CHGNet 0.3.0+D3(BJ) (machine-learned potential) predicts that chalcopyrite CuGaSe$_{2}$ (I$\bar{4}$2d) (uniaxially strained by -0.8% along [100]) has an atomic volume of 21.6 Å3/atom. Experimentally, unstrained CuGaSe2 (I-42d) has a volume of 21.76 Å³/atom (293 K, diffraction).
DFT (r2SCAN) predicts that Na2Cd(SeO4)2·2H2O (P21/c) has an energy above the convex hull of 0.0 meV atom⁻¹, a cohesion energy of 3.63 eV per atom and a calculated density of 3.62 g cm⁻³.